Calculated properties

At the HSE06 level, monoclinic Ge₂Bi₂Te₅ (Cm, monoclinic) ((100) biaxial strain, ε = -0.8%) shows a length of lattice vector a of 13.67 Å, a unit-cell parameter b of 6.084 Å, a c-axis lattice parameter of 9.617 Å, a volumetric mass density of 6.801 g/cm3, an average distance from each atom to its closest neighbor of 2.837 Å and a shortest Bi–neighbor distance in the first coordination shell of 2.907 Å. Experiment gives unstrained Ge2Bi2Te5 (trigonal, P-3m1) a density of 7.28 g/cm³ (87 K, from X-ray cell).

At the r2SCAN level, cubic intermetallic MgRuPdIn (F4̄3m, cubic) shows a length of lattice vector a of 6.345 Å, a volumetric mass density of 9.011 g/cm3, an average distance from each atom to its closest neighbor of 2.748 Å, a shortest In–neighbor distance in the first coordination shell of 2.748 Å and a first-shell In bond distance (max.) of 2.748 Å.

At the r2SCAN level, tetragonal Cd₄SnS₅ (cadmium tin sulfide) (I4/mmm, tetragonal) shows a length of lattice vector a of 3.918 Å, a c-axis lattice parameter of 27.46 Å, a volumetric mass density of 5.740 g/cm3 and an average distance from each atom to its closest neighbor of 2.706 Å.

According to PBE+D3, monoclinic NbSe₃ (niobium selenide) (P2₁/m, monoclinic) has a length of lattice vector a of 9.921 Å, a unit-cell parameter b of 3.458 Å, a c-axis lattice parameter of 15.354 Å and an angle β between lattice vectors a and c of 107.93 deg.

According to r2SCAN, orthorhombic intermetallic Au₃Ag₄ (Immm, orthorhombic) (+2.25% axial strain in the [100] direction) has a length of lattice vector a of 2.969 Å, a unit-cell parameter b of 4.062 Å, a c-axis lattice parameter of 20.30 Å, a volumetric mass density of 13.87 g/cm3, an average distance from each atom to its closest neighbor of 2.894 Å and a shortest Ag–neighbor distance in the first coordination shell of 2.889 Å.

At the r2SCAN level, orthorhombic Na₂KRbSeS (Imm2, orthorhombic) shows a length of lattice vector a of 6.683 Å, a unit-cell parameter b of 6.702 Å, a c-axis lattice parameter of 15.25 Å, a volumetric mass density of 2.738 g/cm3 and an average distance from each atom to its closest neighbor of 3.004 Å.

At the r2SCAN level, a lutetium-on-tin substitution in chalcopyrite SnZnP₂ (1 in every 10 substituted) shows a length of lattice vector a of 5.657 Å, a c-axis lattice parameter of 11.37 Å, a mean distance between the dopant and its 4 nearest neighbours of 2.627 Å and a relative variation of the volume per atom of 0.638 %.

According to LDA, monoclinic InSb₂Se₄Br (C2/m, monoclinic) has a length of lattice vector a of 20.435 Å, a unit-cell parameter b of 3.969 Å, a c-axis lattice parameter of 11.656 Å and an angle β between lattice vectors a and c of 118.65 deg. In experiments on InSb2Se4Br (C2/m), a = 20.772, b = 4.002, c = 11.939 Å (293 K, X-ray diffraction, on the paper's own axes).

At the r²SCAN+D4 level, cubic Ru₂MnGe (ruthenium manganese germanide) (Fm3̄m, cubic) shows a length of lattice vector a of 5.958 Å. Measurements on it find a = 5.985 Å (L21, 298 K).

At the r²SCAN+rVV10 level, monoclinic CdGeBr₄ (C2/m, monoclinic) shows a length of lattice vector a of 14.39 Å, a unit-cell parameter b of 3.991 Å, a c-axis lattice parameter of 6.930 Å, a volumetric mass density of 4.805 g/cm3, an average distance from each atom to its closest neighbor of 2.795 Å and a β (conventional cell) of 118.7 deg.

According to r2SCAN, an arsenic-on-sulfur substitution (site 1 of 2) in monoclinic Ga₂Ag₂S₃Te (C2, monoclinic) (1 in every 12 substituted) has a length of lattice vector a of 12.35 Å, a unit-cell parameter b of 5.738 Å, a c-axis lattice parameter of 6.021 Å, a mean distance between the dopant and its 4 nearest neighbours of 2.475 Å and a relative variation of the volume per atom of 0.655 %.

According to r2SCAN, tetragonal Ge₃Si (P4̄m2, tetragonal) (+3% axial strain in the [001] direction) has a length of lattice vector a of 3.938 Å, a c-axis lattice parameter of 5.771 Å, a volumetric mass density of 4.565 g/cm3, an average distance from each atom to its closest neighbor of 2.431 Å, a shortest Si–neighbor distance in the first coordination shell of 2.422 Å and a first-shell Si bond distance (max.) of 2.422 Å.

At the HSE06 level, monoclinic Pb₃SnSe₄ (lead tin selenide) (C2/m, monoclinic) (under 3 GPa pressure) shows a length of lattice vector a of 14.14 Å, a unit-cell parameter b of 4.258 Å, a c-axis lattice parameter of 7.383 Å, a volumetric mass density of 8.014 g/cm3, an average distance from each atom to its closest neighbor of 2.990 Å and a shortest Pb–neighbor distance in the first coordination shell of 3.021 Å.

According to optB86b-vdW, hexagonal intermetallic NbCo₃ (P6₃mc, hexagonal) has a length of lattice vector a of 4.675 Å and a c-axis lattice parameter of 15.312 Å.

According to r2SCAN, NbTa2Pt2Al4 (C222) (at 4 GPa) has a length of lattice vector a of 4.821 Å, a unit-cell parameter b of 8.673 Å, a c-axis lattice parameter of 6.858 Å, a volumetric mass density of 11.04 g/cm3, an average distance from each atom to its closest neighbor of 2.661 Å and a ⟨d⟩ from the Ta site to its 10 NNs of 2.779 Å.

At the r2SCAN level, Al substituting for Si in TiSiC2 (P3m1) (1 in 9) shows a length of lattice vector a of 3.247 Å, a c-axis lattice parameter of 5.145 Å, a mean distance between the dopant and its 4 nearest neighbours of 2.035 Å and a relative variation of the volume per atom of 0.669 %.

At the HSE06 level, K2Li3I5 (C2/m) shows a length of lattice vector a of 15.64 Å, a unit-cell parameter b of 4.576 Å and a c-axis lattice parameter of 11.10 Å.

According to r2SCAN, tetragonal intermetallic HfZrTi₆Mn₄ (I4/mmm, tetragonal) (under 5 GPa pressure) has a length of lattice vector a of 4.222 Å, a c-axis lattice parameter of 19.98 Å, a volumetric mass density of 7.242 g/cm3, an average distance from each atom to its closest neighbor of 2.589 Å, a shortest Mn–neighbor distance in the first coordination shell of 2.489 Å and a first-shell Mn bond distance (max.) of 2.593 Å.

At the r2SCAN level, tetragonal intermetallic Hf₃Ga₂ (P4/mbm, tetragonal) shows a length of lattice vector a of 7.226 Å, a c-axis lattice parameter of 3.660 Å, a volumetric mass density of 11.73 g/cm3, an average distance from each atom to its closest neighbor of 2.684 Å, a shortest Ga–neighbor distance in the first coordination shell of 2.534 Å and a first-shell Ga bond distance (max.) of 2.861 Å.

According to r2SCAN, a bismuth-on-indium substitution in triclinic Ba₉In₄N (barium indium nitride) (P1̄, triclinic) (1 in every 8 substituted) has a length of lattice vector a of 5.943 Å, a unit-cell parameter b of 10.39 Å, a c-axis lattice parameter of 10.43 Å, a mean distance between the dopant and its 10 nearest neighbours of 3.830 Å and a relative variation of the volume per atom of 0.350 %.

According to r2SCAN, tetragonal ADA (NH₆AsO₄) has a length of lattice vector a of 7.581 Å and a c-axis lattice parameter of 7.803 Å. As measured, NH6AsO4 (I-42d) has a = 7.679, c = 7.715 Å (tetragonal, paraelectric, 216 K).

According to r2SCAN, trigonal SnMg₄SiO₈ (P3m1, trigonal) (+1% axial strain in the [11̄00] direction) has a length of lattice vector a of 6.050 Å, a c-axis lattice parameter of 5.010 Å, a volumetric mass density of 3.923 g/cm3, an average distance from each atom to its closest neighbor of 1.857 Å, a shortest O–neighbor distance in the first coordination shell of 1.645 Å and a first-shell O bond distance (max.) of 2.129 Å.

According to rev-vdW-DF2, CuNb3O8 (P21/c) has a length of lattice vector a of 7.536 Å, a unit-cell parameter b of 5.071 Å, a c-axis lattice parameter of 15.320 Å and an angle β between lattice vectors a and c of 107.26 deg. In experiments on it, a = 7.536 Å (powder X-ray diffraction, on the paper's own axes).

According to r2SCAN, rhombohedral intermetallic La₄Ga₂Al (R3̄m, rhombohedral) has a length of lattice vector a of 5.282 Å and a c-axis lattice parameter of 25.75 Å.